First-principles data

Calculations on Bi2 Cs2 Sn1 (space group #72) with r2SCAN+rVV10 yield an enthalpy of formation of -0.44 eV/atom.
Calculations on uranium antimonide (space group #166) with PBE yield an enthalpy of formation of -0.20 eV/atom. In the lab, USb (Fm-3m) shows a formation enthalpy of -139 kJ/mol, or -0.718 eV/atom (298.15 K, direct reaction calorimetry).
With AM05, we obtain for rhombohedral germanium telluride an enthalpy of formation of -0.09 eV/atom. Measurements on it find a formation enthalpy of -49.6 kJ/mol (at 298 K).
Calculations on silicon sesquioxide (space group #167) with HSE06 yield an enthalpy of formation of -2.52 eV/atom.
Calculations on Li2CaSi3 (space group Cmcm) with PBEsol yield an enthalpy of formation of -0.32 eV/atom.
Calculations on Ag1 Au2 Sn1 (space group #63) with LDA (remark: doubtful: it includes the strain energy of another functional's geometry) yield an enthalpy of formation of -0.07 eV/atom.
Calculations on As5 Hf1 Nd3 (space group #193) with r2SCAN+rVV10 yield an enthalpy of formation of -1.39 eV/atom.
Calculations on Cs1 Hg4 La1 (space group #191) with r2SCAN yield an enthalpy of formation of -0.43 eV/atom.